Calculated properties

Calculations on CaMg9Ag2 (space group I41/amd) with DFT (r2SCAN) yield an EFG tensor eigenvalue Vzz for Ca of -0.39 ×10²¹ V/m², an EFG asymmetry (Ca) of 0.00, a magnitude of e²qQ/h at the Ca site of 0.382 MHz, a highest zero-field quadrupole resonance frequency of the Ca nuclei of 0.082 MHz, an EFG tensor eigenvalue Vzz for Ag of 2.79 ×10²¹ V/m² and an EFG asymmetry (Ag) of 0.33.

With DFT (r2SCAN), we obtain for In3AlN3Sb (space group Cm) an electronic density of states near the Fermi level (within about 0.2 eV) of 0.033 states/eV per atom.

Calculations on AtBr3 (space group Cmc21) (on the lattice of AtCl3) with DD-r2SCANH yield a theoretical minimum direct band gap of 1.569 eV.

Calculations on the junction between Ga0.1875In0.8125P and In0.1875Al0.0625Ga0.75As, pseudomorphic on GaAs(001) with HSE06 with spin–orbit coupling yield a conduction band offset ΔEc (positive if lower in Ga0.1875In0.8125P) of -0.051 eV, a valence band offset ΔEv (positive if lower in In0.1875Al0.0625Ga0.75As) of -0.392 eV, a theoretical band gap Eg of Ga0.1875In0.8125P of 1.564 eV and a theoretical band gap Eg of In0.1875Al0.0625Ga0.75As of 1.122 eV.

Calculations on rock-salt indium monoselenide (uniaxially strained by +1% along [001]) with rev-vdW-DF2 yield a min. optical phonon freq. at Γ (imag. as negative) of 82.14 1/cm.

Calculations on the junction between ZnTe0.4375S0.5625 and Zn0.4375Hg0.5625Se, pseudomorphic on InP(001) with HSE06 with spin–orbit coupling yield a conduction band offset ΔEc (positive if lower in ZnTe0.4375S0.5625) of -1.463 eV, a valence band offset ΔEv (positive if lower in Zn0.4375Hg0.5625Se) of 0.104 eV, a theoretical band gap Eg of ZnTe0.4375S0.5625 of 2.049 eV and a theoretical band gap Eg of Zn0.4375Hg0.5625Se of 0.690 eV.

Calculations on SrY5Ag6 (space group Cmmm) with DFT (r2SCAN) yield an ε″ (interband, 3 eV) of 5.8 and an ε″ (interband, 5 eV) of 5.1.

With DFT-PBEsol, we obtain for Cd5ZnS3Se3 (space group R3) a min. optical phonon freq. at Γ (imag. as negative) of 38.55 1/cm.

Calculations on Sr2PtCu (space group P21/m) with DFT (r2SCAN) yield a N(EF) including spin-orbit coupling of 0.36 per eV per atom.

Calculations on the hexagonal La(0001)/zircon-type HfSiO4(101) contact with r2SCAN+rVV10 with HSE06 band edges (remark: this method failed a lab check: a barrier's change between two metals on one substrate) yield an electron barrier height of 2.31 eV and a hole barrier height of 4.98 eV.

With Boltzmann equation in PET-OMat, on a structure that the potential relaxed and DFT didn't, we obtain for YMnO3 (space group P63cm) (temperature: 300) (remark: without scattering by spins) a lattice thermal conductivity along the b axis at room temperature from the Boltzmann transport equation with a machine-learning potential of 8.92 W m-1 K-1 and a lattice thermal conductivity along the c axis at room temperature (BTE, MLIP) of 12.00 W m-1 K-1.

With r2SCAN+rVV10, we obtain for AmCl5 (space group P-1) an average electron effective mass of 3.00 m_e.

With DFT (r2SCAN), we obtain for the L12 TiIr3(111) surface (TiIr3-terminated, with TiIr3 beneath) a γ_surf of 2.72 J/m^2.

Calculations on neutral V_F in LiCaGaF6 (space group P312) (cell size N_atoms = 27) with DFT (r2SCAN) yield a total spin moment ms of the cell of 1 μB and a largest on-site spin moment of 0.164 μB.

With DFT (r2SCAN), we obtain for Rb2Al2Si3O10 (space group Fdd2) (calculated at 300 K) a third-order force as a percentage of the second-order force for classical thermal displacements of 14, a four-phonon scattering as a percentage of all scattering of heat-carrying phonons of 20 and a coherence contribution to lattice thermal conductivity in percent of 44.

With DFT (r2SCAN), we obtain for NdAlGe2O7 (space group P21/c) (calculated at 600 K) an intragrain lattice thermal conductivity along a for a grain size of 100 nm of 2.4 W m-1 K-1, a lattice thermal conductivity κL of an individual 100 nm crystallite along the b axis of 3.1 W m-1 K-1 and a phonon thermal conductivity in the c direction inside one 100 nm grain of 2.3 W m-1 K-1.

Calculations on Ba2HoReO6 (space group Fm-3m) with DFT (r2SCAN) yield a σ_abs/V for a small spherical nanoparticle in water at λ = 400–700 nm of 0.27 μm²/μm³ and a σ_abs/V for a small spherical nanoparticle in water at λ = 700–1350 nm of 9.6 μm²/μm³.

Calculations on LaY3Hf4O14 (space group R-3m) (-0.5% (0001) biaxial strain) with DFT (r2SCAN) yield a theoretical band gap Eg of 4.19 eV.

Calculations on the AcPb3(151) surface (space group Cmcm) with DFT (r2SCAN) yield a work function of 3.40 eV.

Calculations on C18H18OSi (space group P21) with r2SCAN+rVV10 yield a H 1s PDOS per atom integrated over occupied states of 0.7, a hydrogen 1s band centre (filled states only, valence band top at zero) of -5.16 eV, a Si 3p PDOS per atom integrated over occupied states of 1.9, a silicon 3p band centre (filled states only, valence band top at zero) of -3.01 eV, a C 2p PDOS per atom integrated over occupied states of 2.9 and a carbon 2p band centre (filled states only, valence band top at zero) of -4.48 eV.

With DFT (LDA), we obtain for SnTeS4 (space group P2/m) a ΔHf of -0.27 eV per atom.

Calculations on a-Sb28Si20Te30Se22 with r2SCAN+rVV10 (remark: a learned potential made the glass) yield a clamped-ion relative permittivity of 11.4 and a zero-frequency dielectric constant of 18.4.

Calculations on Cs2Zn3S4 (space group Ibam) with hybrid DFT (HSE06) yield a theoretical band gap Eg of 4.09 eV.

With RPBE, we obtain for Na2CdGe2S6 (space group Cc) (remark: it relaxed far from the starting structure) a volume of 28.8 Å3/atom. In the lab, Na2CdGe2S6 (Cc) shows a volume of 23.99 Å³/atom (296 K, diffraction).

Calculations on Sr3Cr2MoO9 (space group P-3m1) with r2SCAN+U yield a second-order elastic constant C11 of 313 GPa, a second-order elastic constant C12 of 96.7 GPa, a second-order elastic constant C13 of 100 GPa, a second-order elastic constant C33 of 310 GPa, a second-order elastic constant C44 of 112 GPa and a second-order elastic constant C14 of -4.9 GPa.

Calculations on Cs3CuO2 (space group P41212) with r2SCAN+U yield a volume of 27.4 Å3/atom.

With DFT (r2SCAN), we obtain for SrCa2Pd7B2 (space group R-3m) a density of states at the Fermi level of 0.22 per eV per atom.

With DFT (r2SCAN), we obtain for GeRuO4 (space group P21/c) a maximum magnetic moment on an individual atom of 0.99 μB, a μ_0M_s of 0.00 T and an energy change from FM to the most stable non-FM ordering of -185.2 meV per magnetic atom.

With DFT (r2SCAN), we obtain for TiTaMo (space group Cm) a Mo–Mo nearest-neighbor distance of 2.68 Å, a nearest-neighbour bond length d(Ta–Mo) of 2.70 Å and a nearest-neighbour bond length d(Ti–Mo) of 2.70 Å.

Calculations on ScRh4Al3 (space group R-3m) with DFT (r2SCAN) yield a volume of 14.0 Å3/atom.

Calculations on BaSrSb (space group P4/nmm) with r2SCAN+rVV10 yield a ρ × λ (worst axis) of 600 ×10⁻¹⁶ Ω m².

Calculations on hole carriers in tellurium trioxide (TeO3) (space group Pnma) with HSE06 with spin–orbit coupling yield a highest power factor normalised by the relaxation time at room temperature of 18 ×10¹⁰ W/(m K² s), a highest power factor normalised by the relaxation time at 600 K of 31 ×10¹⁰ W/(m K² s) and a highest power factor normalised by the relaxation time at 900 K of 34 ×10¹⁰ W/(m K² s).